{"formula": "ordered Ge0.875Si0.125", "sg": "P-43m", "xc": "r2SCAN+rVV10", "magnetic moment [μB/atom]": 0.00}
{"formula": "LaVF7", "sg": "C2/c", "xc": "r2SCAN+U+rVV10", "remark": "the magnetic order is undecided", "magnetic moment [μB/atom]": 0.11}
{"formula": "PuICl", "sg": "C2/m", "xc": "r2SCAN+rVV10", "magnetic moment [μB/atom]": 2.00}
{"formula": "Tc2KCl11", "sg": "P-1", "xc": "r2SCAN+rVV10", "magnetic moment [μB/atom]": 0.29}
{"formula": "Tm4Si2O7S3", "sg": "I4_1/amd", "xc": "HSE06", "remark": "4f moments left out", "magnetic moment [μB/atom]": 0.00}
{"formula": "TiRh", "sg": "P4/mmm", "xc": "HSE06", "remark": "in its own antiferromagnetic order", "magnetic moment [μB/atom]": 0.00}
{"formula": "AgTi2", "sg": "I4/mmm", "xc": "r2SCAN", "magnetic moment [μB/atom]": 0.00}
{"formula": "Au4Pd5Fe", "sg": "P4/mmm", "xc": "r2SCAN", "magnetic moment [μB/atom]": 0.00}
{"formula": "Cr2Si2O7", "sg": "C2/m", "xc": "r2SCAN+U+rVV10", "magnetic moment [μB/atom]": 0.00}
{"formula": "LuMn2O5", "sg": "Pbam", "xc": "r2SCAN+U", "magnetic moment [μB/atom]": 0.00}
{"formula": "Cr2Sr3O8", "sg": "R-3m", "experiment": "Cr2Sr3O8 (monoclinic, orbitally ordered, C2/c): saturation moment per atom 0.1515 μB (single crystal, in a saturating field, 1.5 K, pulsed high-field magnetisation)", "xc": "revPBE", "magnetic moment [μB/atom]": 0.15}
{"formula": "Al2Hf6O", "sg": "Fm-3m", "xc": "r2SCAN", "magnetic moment [μB/atom]": 0.00}
{"formula": "Ni3Au", "sg": "I4/mmm", "case": "on the lattice of Ni3Cu", "experiment": "unstrained Ni0.75Au0.25 (alloy, Fm-3m): saturation moment per atom 0.32 μB (quenched solid solution, from saturation magnetisation extrapolated to 0 K)", "xc": "r2SCAN", "magnetic moment [μB/atom]": 0.44}
{"formula": "Zn3Cr4Ta2C3", "sg": "C2/c", "xc": "r2SCAN", "magnetic moment [μB/atom]": 0.00}
{"formula": "TlNaKRbF6", "sg": "P-1", "xc": "r2SCAN", "magnetic moment [μB/atom]": 0.00}
{"formula": "GaAl3Mn3YO12", "sg": "R-3", "case": "uud spin arrangement", "xc": "SCAN+rVV10", "magnetic moment [μB/atom]": 0.20}